{"formula": "F6 Mn1 Tl2", "sg": "Fm3̄m, No. 225", "xc": "r2SCAN+U", "bulk modulus B [GPa]": 24}
{"formula": "Rb5AgAs2", "sg": "P63/mmc", "xc": "r2SCAN+rVV10", "remark": "elastically unstable", "elastic constant C11 [GPa]": 29.8, "elastic constant C12 [GPa]": 14.6, "elastic constant C13 [GPa]": 5.6, "elastic constant C33 [GPa]": 41.9, "elastic constant C44 [GPa]": -1.0}
{"formula": "lanthanum fluoride selenide", "sg": "P6₃/mmc, No. 194", "case": "at 600 K", "xc": "DFT-r2SCAN", "size of cubic forces relative to harmonic forces in per cent for classical thermal motion": 21, "% of heat-carrying phonon scattering from 4ph processes": 22, "percent of lattice heat conduction due to interband phonon tunneling": 5}
{"formula": "Hf2N2Se", "sg": "P-3m1", "xc": "PET-OMat-S (machine-learned potential)", "volume [Å³ per atom]": 15.1}
{"formula": "Sc1 Te3 Zr1", "sg": "C2/m, No. 12", "xc": "r2SCAN+rVV10", "ΔEf [eV per atom]": -1.19}
{"formula": "α-sodium antimony disulfide", "case": "on the r2SCAN structure", "experiment": "NaSbS2 (alloy, Fm-3m): smallest direct gap 2.0 eV (film, optical absorption)", "xc": "r2SCANh", "calculated lowest direct bandgap [eV]": 1.68}
{"formula": "Cr3 Rh1 V4", "sg": "P4/mmm, No. 123", "xc": "DFT-r2SCAN", "net spin moment [Bohr magnetons per atom]": 0.08}
{"formula": "Ca2NiRhO6", "sg": "C2/m", "xc": "r2SCAN+U", "energy separation to the next valence band of the same spin [eV]": 0.00}